Ba₄ZnMo₃O₁₂ (Im3̄m, no. 229) was studied in r²SCAN, where its volume equals 13.3 Å³ per atom.

Within HSE06 + spin-orbit coupling, Bi₃SbTe₆ (R3̄m, no. 166) is found to have a undoped Seebeck coefficient (300 K) of 65 μV/K, a undoped Seebeck coefficient (600 K) of 25 μV/K and a undoped Seebeck coefficient (900 K) of 8 μV/K.

CsSeCN (cesium selenocyanate) (Pnma, no. 62) was studied in r²SCAN+rVV10, where its bulk over shear modulus equals 2.43, its longitudinal sound speed equals 2.62 km/s, its transverse sound speed equals 1.35 km/s, its mean sound speed equals 1.51 km/s, its Debye temperature equals 150 K and its minimum lattice thermal conductivity equals 0.33 W/(m K).

LaPd3S4 (Pm-3n) was studied in r²SCAN, where its volume equals 19.4 Å³ per atom.

SnTiSSe₃ (P3m1, no. 156) was studied in rVV10, where its lowest optical phonon at the zone centre (negative if imaginary) equals 24.98 cm⁻¹.

Within r²SCAN+U, RbCoCrF₆ (C2/m, no. 12) is found to have a net moment of 0.00 μB per atom.

Within LDA, Ga6P2AsSb3 (P3m1) (+2% biaxial strain in the (0001) plane) is found to have a volume of 24.9 Å³ per atom.

Within r²SCAN, Li20Si3P3S23Cl (Pm) is found to have a volume of 19.5 Å³ per atom.

Within r²SCAN with HSE06 band edges, the Liᵢ defect in 24R-silicon carbide (optimal growth conditions for forming the defect) is found to have a formation energy with Fermi level in mid gap of 1.20 eV.

Ca₈NiN₂ (C2/m, no. 12) was studied in r²SCAN, where its net moment equals 0.05 μB per atom.

Within r²SCAN + spin-orbit coupling, ScGa₃N₄ (Cm, no. 8) is found to have a r2SCAN gap with the coupling of 2.58 eV.

A15 tungsten (under biaxial strain of +0.75% in the (001) plane) was studied in PET-OMat-S (machine-learned potential), where its volume equals 16.6 Å³ per atom. Experiment gives unstrained W (Pm-3n) a volume of 16.42 Å³/atom (diffraction).

Within r²SCAN, Zr₂GeSi (P2₁/m, no. 11) is found to have a bulk modulus of 141 GPa.

Within r²SCAN+rVV10 shifted to the HSE06 gap, Rb₃NaU₃Se₈ (C2/m, no. 12) is found to have a refractive index at long wavelengths of 2.29, an electronic permittivity of 5.25, a refractive index at 589 nm of 2.67, a birefringence at long wavelengths of 0.399, a birefringence at 589 nm of 0.840 and an onset of direct absorption at 1 per μm of 2.39 eV.

a-Al₀.₆Sr₀.₄O₁.₃/gallium nitride was studied in r²SCAN with hybrid band edges (remark: a learned potential made the glass; this method failed a lab check: barrier for electrons), where its electron barrier equals 2.005 eV.

Be₄Si₃CN₈ (C2, no. 5) was studied in EV93, where its mean electronic relative permittivity equals 4.438 and its long-wavelength refractive index (mean over directions) equals 2.107.

Cu(AsF₆)F (Imma, no. 74) was studied in r²SCAN, where its percent change of axes for 1 percent of volume (a) equals 0.01, its percent change of axes for 1 percent of volume (b) equals -0.11 and its percent change of axes for 1 percent of volume (c) equals 1.11.

The (012) facet of NbPtGe (Pnma, no. 62) was studied in r²SCAN, where its work function equals 4.52 eV.

HfZr₂TiFe₆Al₂ (P3m1, no. 156) was studied in r²SCAN, where its mean energy of a set of vacancies equals 2.82 eV.

LaAcI₅ (P2₁/m, no. 11) was studied in r²SCAN+rVV10, where its electrons per atom (filled shells, I 5p) equals 5.2 and its band centre from the valence band top (filled shells, I 5p) equals -3.72 eV.

Within r²SCAN, BaGd2Si3O10 (P21/m) is found to have an energy above hull of 4 meV/atom, a cohesive energy of 6.67 eV/atom and a density of 5.20 g/cm³.

Within r²SCAN+rVV10, Te₀.₇₂Ga₀.₁₅Sb₀.₁₃ glass (remark: a learned potential made the glass; this method failed its lab check; its conductivities tend to be low) is found to have a Allen-Feldman thermal conductivity at 300 K of 0.141 W/(m K) and a thermal diffusivity at 300 K of 0.121 mm²/s.

KAg2SnBr8 (P-1) was studied in r²SCAN+rVV10, where its energy of formation equals -0.75 eV per atom.

Within r²SCAN, the (100) facet of monoclinic barium iridate (C2/m, no. 12) is found to have an adsorption energy of H by r2SCAN of -0.925 eV, an adsorption energy of CO by r2SCAN of -2.44 eV and an adsorption energy of H less that of CO by r2SCAN of 1.51 eV.

Mn₂FeGa₃ (C2/m, no. 12) (double counting: fixed, bands: pbesol, kelvin: 600) was studied in PBEsol+DMFT at 600 K with a fixed double counting, paramagnetic, where its paramagnet's gap by DMFT equals 0.0 eV, its lasting local moment by DMFT equals 2.95 μB and its largest instantaneous local moment along one axis by DMFT equals 3.24 μB.

The (110) facet of ScHfRhCo (F4̄3m, no. 216) (film thickness 6.7 Å) was studied in HSE06, where its net moment equals 0.14 μB per atom.

La₃Ag₂Au₉ (Immm, no. 71) was studied in r²SCAN, where its computed band gap equals 0.00 eV.

vanadium dihydride (110)/Ba₂ZnN₂(110) was studied in r²SCAN+rVV10 (remark: this method failed a lab check: work of separation), where its work of separation equals 1.64 J/m².

InGa₄Sn₂ (C2/c, no. 15) was studied in r²SCAN, where its computed band gap with spin-orbit coupling equals 0.00 eV.

HfPd12In3 (P4/mmm) was studied in r²SCAN (remark: metallic, and in good metals electrons carry most of the heat), where its bulk over shear modulus equals 3.21, its longitudinal sound speed equals 4.48 km/s, its transverse sound speed equals 2.10 km/s, its mean sound speed equals 2.37 km/s, its Debye temperature equals 280 K and its minimum lattice thermal conductivity equals 0.76 W/(m K).

Within r²SCAN, FeZnGe₄ (I4/mcm, no. 140) is found to have a states at the Fermi level of 0.19 per eV per atom.

InSbSe₂ (R3̄m, no. 166) was studied in r²SCAN+rVV10, where its mean Bader basin volume (In) equals 24.6 Å³, its mean Bader basin volume (Sb) equals 23.6 Å³ and its mean Bader basin volume (Se) equals 29.2 Å³.